Calculated properties

AgZn₂AlTe₄(102) surface in I4̄2m, No. 121
functional: r2SCAN+rVV10
VBM depth below vacuum: 5.44 eV

GeSBrCl in Pna2₁, No. 33, gallium substituting for germanium
functional: r2SCAN+rVV10, against HSE06's band edges
remark: relaxed again to a b axis 6% shorter than its try's
donor CTL below the CB minimum: 3.52 eV
acceptor transition level relative to the valence band maximum: 1.19 eV
depth of the defect's deepest level from the nearer band edge: 1.19 eV

Cs₃Au₂Br in Immm, No. 71, 1 GPa
functional: PET-OMat-S (machine-learned potential)
lowest zone-centre optic mode frequency (negative when imaginary): 21.72 cm^-1

LiTl₃Lu₂Cd₃Zn₃Mn₂S₁₃ in P3m1, No. 156
functional: r2SCAN
remark: with spin-orbit coupling
signed distance to the hull of all other phases (positive above): 41 meV atom⁻¹

Sr3Sb2O in Cmcm
functional: r2SCAN+rVV10
N(E_F): 0.15 per eV per atom

CaSi₂B₂O₈ in Pnma, No. 62
functional: BLYP
electronic contribution to the dielectric constant: 2.76

IrAg₂Ga₈ in C2/m, No. 12
functional: r2SCAN
number of electrons in occupied 5d states per Ir atom: 8.1
DOS-weighted average of E − E_F over occupied Ir 5d states: -3.41 eV
number of electrons in occupied 4d states per Ag atom: 9.7
DOS-weighted average of E − E_F over occupied Ag 4d states: -5.54 eV
number of electrons in occupied 4s states per Ga atom: 1.1
DOS-weighted average of E − E_F over occupied Ga 4s states: -6.45 eV

CuOsF₇ in Imma, No. 74
functional: r2SCAN
absolute local spin moment on Cu including SOC: 0.74 μB
absolute local spin moment on Os including SOC: 1.31 μB

Ag₄Hg₃Sn₂Se₉ in P1, No. 1
functional: HSE06 with spin–orbit coupling
undoped Seebeck coefficient at 600 K in the density-of-states scattering model: -798 μV/K
undoped Seebeck coefficient at 900 K in the density-of-states scattering model: -525 μV/K

CaNi₄O₈ in R3̄m, No. 166
functional: r2SCAN+U
effective mass of electrons: 2.30 m₀

chalcopyrite CuAlS2 in I-42d, holes
functional: r2SCAN with spin–orbit coupling
S (300 K, doping 1e+18 cm⁻³): 564 μV/K
S (300 K, doping 1e+19 cm⁻³): 370 μV/K
S (300 K, doping 1e+20 cm⁻³): 201 μV/K
S (300 K, doping 1e+21 cm⁻³): 98 μV/K

SrCaPtAu in Amm2
functional: r2SCAN
E_form: -0.88 eV atom⁻¹

Hf-for-Ti substitution at the TiSi/Si interface, TiSi(101) ∥ Si(001), 0.84 x 10^14 cm^-2
functional: r2SCAN
remark: an idealized interface; this method failed its lab check
E(solute at interface) − E(solute in bulk TiSi): -0.02 eV
n-type SBH modulation by the interfacial dopant, relative to the undoped contact: 0.00 eV

Na₆H₅F in C2/m, No. 12
functional: r2SCAN
E_form: -0.73 eV atom⁻¹

rhombohedral V₂O₃, +2.4% axial strain in the [0001] direction
functional: r2SCAN
a: 4.931 Å
lattice parameter c: 14.35 Å
calculated density: 4.943 g/cm3
⟨d_NN⟩: 1.974 Å
minimum first-shell distance around O: 1.974 Å
maximum distance from O to its first-shell neighbors: 2.070 Å
lab value: unstrained V2O3 (R-3c): density = 4.87 g/cm³ (293 K); unstrained V2O3 (corundum, R-3c): a = 4.949 Å

GaAl2N3 in P3m1, -2% uniaxial strain along [0001]
functional: LDA
calculated E_g (direct): 3.330 eV
lab value: GaAl2N3 (alloy, P63mc): band gap = 4.87 eV (film, optical transmittance and reflectance)

LaMnRhSi₂(116) surface in I4̄m2, No. 119
functional: r2SCAN
vacuum work function: 3.56 eV

Tl2GeSe3 in P-1, +1.5% biaxial strain in the (001) plane
functional: PET-MAD-S 1.6 (machine-learned potential)
elastic strain energy: 1.292 meV atom⁻¹
average in-plane stress (tensile positive): 0.423 GPa

amorphous In₀.₇Sn₀.₃O₁.₆₅
functional: r2SCAN+rVV10
remark: a learned potential made the glass
dielectric constant (electronic part): 4.41
ε_static: 15.8

Cs3V4O8(TeO3)2Cl in Pnnm
functional: r2SCAN+U
hull distance: 0.0 meV atom⁻¹
calculated density: 4.08 g/cm3
formation energy with SOC: -2.131 eV atom⁻¹

Nb₄V₂Ga₃N₃ in C2/c, No. 15
functional: r2SCAN
number of electrons in occupied 4d states per Nb atom: 3.9
DOS-weighted average of E − E_F over occupied Nb 4d states: -3.33 eV
number of electrons in occupied 3d states per V atom: 3.8
DOS-weighted average of E − E_F over occupied V 3d states: -2.36 eV
number of electrons in occupied 4s states per Ga atom: 1.1
DOS-weighted average of E − E_F over occupied Ga 4s states: -6.81 eV

La₂MgZnS₅ in Cmc2₁, No. 36, electrons as charge carriers
functional: HSE06 with spin–orbit coupling
S (300 K, doping 1e+18 cm⁻³): -442 μV/K
S (300 K, doping 1e+19 cm⁻³): -247 μV/K
S (300 K, doping 1e+20 cm⁻³): -86 μV/K

TiCu2 in P6/mmm
functional: r2SCAN
calculated density: 7.437 g/cm3
⟨d_NN⟩: 2.468 Å
a: 4.226 Å
lattice parameter c: 2.526 Å
mean bond length at the Cu site for 11-fold coordination: 2.623 Å

NiRh4CuAl2 in P4/mmm
functional: r2SCAN
volume per atom: 12.9 Å3/atom

Rb₂CuRhCl₆ in Fm3̄m, No. 225
functional: r2SCAN
ratio of bulk to shear moduli (K/G): 2.78
longitudinal wave velocity: 4.08 km/s
sound velocity v_T (shear mode): 2.01 km/s
average sound velocity: 2.26 km/s
Debye temp.: 236 K
κ_min: 0.55 W/m-K

CaWN₃ in C2/m, No. 12
functional: r2SCAN
pressure derivative of the band gap: -12.7 meV/GPa
calculated band gap volume deformation potential: 1.57 eV
calculated hydrostatic deformation potential of the lowest direct gap (dE/d ln V): 2.64 eV
inverse volume compressibility: 124 GPa

PbTi2O6 in C2/m, (10-1) surface, ending in O over O and Ti
functional: r2SCAN
vertical relaxation of surface oxygen (negative towards the centre of the slab): 0.01 Å

Hf₂TaS₂Se₄ in P3m1, No. 156, neutral sulfur monovacancy (next to 3 Ta), periodic cell with 36 atoms
functional: vdW-DF
DOS within ~0.4 eV of E_F: 0.240 states/eV per atom

SrMg₂InSn in I4mm, No. 107
functional: optB88-vdW
volume per atom: 28.4 Å3/atom

CdBePH in P3m1
functional: r2SCAN+D3(BJ)
remark: doubtful: it includes the strain energy of another functional's geometry
E_form: 0.03 eV atom⁻¹

Zr₂Pt₂AlSb in I4̄2d, No. 122
functional: HSE06 with spin–orbit coupling
S_a (undoped, 900 K): -317 μV/K
Seebeck coefficient S_c of the undoped material at 900 K: -432 μV/K

Cu₃(PO₄)₂ in P1̄, No. 2, evaluated at temperature T = 600 K
functional: r2SCAN
median group velocity of heat-carrying phonons along the direction of highest thermal conductivity: 2.4 km/s
τ_median of heat carriers along the axis of largest κ: 2.3 ps